With PET-OMAD-S (machine-learned potential), we obtain for Hg₂Zn₂SSeTe₂ in Cmm2 a bulk modulus B of 51 GPa. With r²SCAN+rVV10, we obtain for LiFrPo in P4/nmm a F_vib including zero-point energy at 50 K of 18 meV/atom, a F_vib including zero-point energy at 100 K of 8 meV/atom, a F_vib including zero-point energy at 200 K of -26 meV/atom, a F_vib including zero-point energy at 298 K of -71 meV/atom, a F_vib including zero-point energy at 600 K of -255 meV/atom and a F_vib including zero-point energy at 1000 K of -558 meV/atom. Calculations on colquiriite-type LiSAF with BEEF-vdW yield an a-axis lattice constant of 5.194 Å and a c of 10.390 Å. Experimentally, it has a = 5.084, c = 10.21 Å (LiCaAlF6 type). Calculations on SnAu₂Mg in Cmcm with DFT-r2SCAN yield a mean atomic volume of 19.7 A^3/atom. Calculations on AlAgLa₆ in I4/mmm with DFT-r2SCAN yield an elastic constant C11 of 67.7 GPa, an elastic constant C12 of 19.4 GPa, an elastic constant C13 of 28.6 GPa, an elastic constant C33 of 51.6 GPa, an elastic constant C44 of 22.8 GPa and an elastic constant C66 of 14.7 GPa. With DFT-r2SCAN, we obtain for ZnS₂C₂N₂ in C2/m an E_form of 0.04 eV atom⁻¹. With DFT-HSE06, we obtain for Mn₂BaSb₂ in I4/mmm (+3% uniaxial deformation along [100], cell otherwise fixed) (remark: not the ground state) an average DOS within approximately ±0.2 eV of the Fermi level of 0.124 states/eV per atom, a spin polarisation in the vicinity of the Fermi level of -24.43 % and a largest single-site spin moment (m_max) of 4.654 Bohr magnetons. When unstrained Mn2BaSb2 (tetragonal ThCr2Si2-type, I4/mmm) is measured, the ordered moment is 3.83 μB (single crystal, for Mn, 6 K, single-crystal neutron diffraction). Calculations on Al₂CoPt₂FeMn₂ in P4̄m2 with DFT-r2SCAN (remark: doubtful: the run may have ended in a false, metastable or unconverged electronic or spin state) yield a net magnetization of 1.42 μ_B/atom. Calculations on Nb7Au in P4/mmm with DFT-r2SCAN yield an average DOS within approximately ±0.4 eV of the Fermi level of 0.847 states/eV per atom. With DFT-r2SCAN, we obtain for Ga₃Sr₈N₈ in C2/m a bulk modulus B of 60 GPa. With DFT-r2SCAN, we obtain for Ir₂Ni₃ in R3̄m a Ni spin moment magnitude (with SOC) of 0.92 Bohr magnetons, an Ir spin moment magnitude (with SOC) of 0.43 Bohr magnetons and a spin contribution to the total magnetic moment with SOC of 3.42 μB per formula unit. With r²SCAN+rVV10, we obtain for La4AsTe2Se in P2/m an elastic constant C46 of 24.6 GPa. Calculations on SnZrS₂Te₂ in P3̄m1 with rev-vdW-DF2 yield an average DOS within approximately ±0.2 eV of the Fermi level of 0.235 states/eV per atom. With DFT-r2SCAN, we obtain for CuZrSi in P4/nmm a Cu quadrupolar coupling constant CQ (absolute value) of 4.74 MHz, a frequency of the uppermost Cu NQR line of 2.37 MHz, an electric field gradient (EFG) Vzz at silicon nuclei of 0.97 ×10²¹ V/m² and a quadrupole asymmetry parameter for silicon of 0.00. Calculations on a (001)-oriented Cu₃Pt₂La surface in Cmmm (terminated by half a layer of LaCu₂, with Pt₂Cu beneath) with DFT-r2SCAN yield a vacuum work function of 3.42 eV. Calculations on Zr₃Ca₄O₁₀ in I4/mmm with DFT-HSE06 yield a mean atomic volume of 14.0 A^3/atom.